Calculated properties

tetragonal Cu6SnWS8 (P-4m2) | r²SCAN | shortest W–S distance 2.24 angstrom | shortest Cu–S distance 2.27 angstrom | shortest Sn–S distance 2.43 angstrom
cubic Nb6PdRh (Pm-3) | GGA-PBEsol | cell volume per atom 16.7 A^3/atom
gamma-GeTe (Pnma) | r²SCAN+rVV10 | shear modulus of elasticity 31.8 GPa | Young's modulus (Y) 69.6 GPa | Poisson's ratio 0.09 | calculated density 6.22 g/cm^3 | incompressibility K 25.9 GPa | universal anisotropy factor AU 1.6; vs expt.: GeTe (R3m): shear modulus 20 GPa (resonant ultrasound spectroscopy at room temperature), Young's modulus 50.9 GPa (resonant ultrasound spectroscopy at room temperature), Poisson's ratio 0.27 (resonant ultrasound spectroscopy at room temperature), density 6.14 g/cm³, bulk modulus 49.9 GPa
V6IrSn (Pm-3) | r²SCAN | plasma frequency 2.71 eV | Fermi-surface rms average of vF 2.07 ×10⁵ m/s | interconnect figure of merit ρλ 15.3 ×10⁻¹⁶ Ω m²
In8GaBi2 (Immm) | vdW-DF3-opt1 (remark: doubtful: it includes the strain energy of another functional's geometry) | heat of formation 0.03 eV/atom
tetragonal CdGeAs2(110)/tetragonal InGaP2(112) [zincblende (110)] interface | r²SCAN+rVV10 with dielectric-dependent hybrid r²SCAN band edges (remark: not checked against measurements) | VBO (CdGeAs2 − InGaP2) 0.43 eV | CBO (CdGeAs2 − InGaP2) -1.01 eV
rhombohedral K3TaSeTe3 (R3m), +2.4% uniaxial strain along [1-100] | r²SCAN | E(ε) − E(0) -0.256 meV atom⁻¹ | uniaxial stress (+ tensile, − compressive) -0.050 GPa
zinc-blende cobalt monoxide (F-43m) | r²SCAN+U | shear modulus of elasticity 37 GPa | Young's modulus (Y) 102 GPa; vs expt.: CoO (Fm-3m): Young's modulus 170 GPa; CoO (cubic, Fm-3m): shear modulus 71.3 GPa (single crystal, 298 K, Hill average from single-crystal moduli)
amorphous Si67Sr16Ta10Ti7 oxynitride with 23% N | HSE (remark: a learned potential made the glass) | computed electronic band gap taking tail states into account 3.947 eV
orthorhombic ZrTi2 (Cmcm) | r²SCAN | CIELAB lightness L* 82 | redness (a*) 0.00 | colour coordinate b* 1 | C*ab 1
Os(0001)/Li-terminated LiAlO2(101) interface | r²SCAN+rVV10 with HSE06 band edges | barrier height ΦBn 3.09 eV
hexagonal Sc3In (P63/mmc) | HISS | cell volume per atom 23.5 A^3/atom; vs expt.: volume 23.13 Å³/atom (diffraction)
orthorhombic CsNpTiTe5 (Pmma) | r²SCAN+rVV10 | net magnetization 0.00 Bohr magnetons per atom
orthorhombic LaCu2AlS4 (I222) | r²SCAN | calculated density 4.44 g/cm^3
TiO2(112) [I4_1/amd] with a hexagonal MgB2(0001) overlayer | r²SCAN+rVV10 | shortest film–substrate distance 1.45 angstrom | interface dipole 0.129 eV
orthorhombic ordered Hf0.6Zr0.4 (Cmcm) | r²SCAN | reflectance at a wavelength of 450 nm 59 % | reflectance at a wavelength of 550 nm 60 % | reflectance at a wavelength of 633 nm 57 % | reflectance at a wavelength of 650 nm 57 %
monoclinic Ti4CoSe8 (C2/m) | HSE (remark: doubtful: it includes the strain energy of another functional's geometry) | heat of formation -1.19 eV/atom
HfO2 (Pca21), interstitial Hf, in the growth that favours it most | r²SCAN with HSE06 band edges (remark: further charges may be stable) | defect formation energy at the valence band maximum (q = +4) -9.63 eV | defect formation energy at the valence band maximum (q = +3) -6.05 eV | defect formation energy at the valence band maximum (q = +2) -1.99 eV | defect formation energy at the valence band maximum (q = +1) 2.00 eV | defect formation energy at the valence band maximum (q = 0) 6.33 eV
TiRhAs (F-43m) | r²SCAN (remark: signs depend on the cell's orientation) | d14 (SHG) -40.6 pm/V
orthorhombic Y2RhIrGa (Imm2) | r²SCAN | interband contribution to ε2 at 3 eV 17 | interband contribution to ε2 at 5 eV 7.3
tetragonal Fe3Sn (I4/mmm) | r²SCAN | bare conduction-electron plasma energy Ep 6.23 eV | lowest plasmon energy ħω_pl 16.91 eV | localised surface plasmon Q factor (−ε1/ε2) for 633 nm light 0.28 | solar absorptance of an opaque sample 38 % | fraction of daylight transmitted by a 10-nm-thick film 32 % | width of the hyperbolic frequency range 0.00 eV
tetragonal SrTaNO2 (I4cm) | GGA-PBEsol | C33 215.4 GPa | C44 109.8 GPa | ω_max(Γ) of the simulation cell 912.8 cm^-1 | isotropic Poisson ratio (VRH) 0.223 | vL (polycrystal) 6.027 km s⁻¹ | isotropic aggregate VS 3.600 km s⁻¹
GaP0.0625Sb0.9375/In0.9375Al0.0625As0.875P0.125 interface, strained to GaSb (001) | HSE06 + spin-orbit coupling | CBO (In0.9375Al0.0625As0.875P0.125 − GaP0.0625Sb0.9375) -0.669 eV | VBO (GaP0.0625Sb0.9375 − In0.9375Al0.0625As0.875P0.125) 0.580 eV | computed energy gap of GaP0.0625Sb0.9375 0.529 eV | computed energy gap of In0.9375Al0.0625As0.875P0.125 0.440 eV
orthorhombic ordered AlP0.75As0.25 (Amm2), neutral P vacancy (site 2 of 4), 32-atom cell | B3PW91 | computed HOMO-LUMO gap 0.000 eV
triclinic La2MgMoO6 (P-1) | r²SCAN+U | mh* (17° from b) 9.7 m_e | hole effective mass at 12° from the normal to the bc plane 15 m_e | hole mass 14° off the c-axis 30 m_e
triclinic RuCl2F5 (P-1) | r²SCAN+rVV10 | heat of formation -1.45 eV/atom
monoclinic CuTe2Br (P2_1/c), hole-type charge carriers | r²SCAN + spin-orbit coupling (remark: The undoped crystal's own electrons and holes change the coefficient by 10 μV/K or more up to 10¹⁸ per cm³ at 600 K and up to 10²⁰ at 900 K, and the second set's often at heavier doping and lower temperature too. Those values, of which some even have their sign reversed, hang on the gap, and on giving electrons and holes the same relaxation time. r2SCAN usually makes a gap too narrow. HSE06 gives these bands a gap of 1.25 eV) | peak τ-scaled power factor σS²/τ at 300 K 16 ×10¹⁰ W/(m K² s) | peak τ-scaled power factor σS²/τ at 600 K 21 ×10¹⁰ W/(m K² s) | peak τ-scaled power factor σS²/τ at 900 K 22 ×10¹⁰ W/(m K² s)
orthorhombic Y7Pd2Se2 (Imm2) | MS-PBEl | density of electronic states g(E) within roughly 0.4 eV on either side of the Fermi level 0.852 states/eV per atom
triclinic Mn4SnH2Si4B2O18 (P-1) | r²SCAN+U and HSE06 | highest infrared-active longitudinal optical mode frequency 3515 cm^-1
tetragonal Cu2GaBS4 (I-4) | r²SCAN | shear modulus of elasticity 50 GPa | Young's modulus (Y) 129 GPa
triclinic Rb2TlMnCl6 (P-1) | HSE | computed Eg 0.00 eV
tetragonal Gd3Se2F4 (I4/mmm) | GGA-PBEsol | heat of formation -3.17 eV/atom